Simulation summary

When NbPS in Immm, No. 71 is calculated with r2SCAN, the atomic volume is 16 Å^3/atom. When it is measured, the volume is 16.08 Å³/atom (diffraction).